First-principles data

formula; symmetry; case; method; atomic volume [A^3/atom]; observed
SrLa2Ga2O7; I4/mmm; -; PBE0; 12.7; -
2H-SiC; -; 6 GPa; Vashishta (force field); 9.9; SiC (P63mc) at ambient pressure: volume = 10.34 Å³/atom (diffraction)
ZnTe; -; (110) biaxial strain, ε = -1.5%; PBEsol+D3(BJ); 26.3; unstrained ZnTe (F-43m): volume = 28.22 Å³/atom (diffraction)
Hf2TiC3; Immm; -; DFT (LDA); 11.3; -
FrPbI3; Cmcm; -; r2SCAN+rVV10; 45.8; -
BaAlGeH; P3m1; (0001) biaxial strain, ε = -1%; CHGNet 0.3.0+D3(BJ) (machine-learned potential); 20.7; unstrained BaAlGeH (P3m1): volume = 21.32 Å³/atom (300 K, diffraction)
La4PTe3; Pm-3m; -; DFT (PBEsol); 31.2; -
Pt; -; -; DFT (LDA); 14.7; volume = 15.08 Å³/atom (diffraction)
Zr2PCl2; P-3m1; -; optB86b-vdW; 21.4; -
Ta8GeTe2; I4/mmm; -; DFT (PBE); 20.3; -
Y5Ni2Te2; Cmcm; -; DFT (PBE); 25.1; -
Mo2O5; C2/c; -; r2SCAN+U; 11.6; -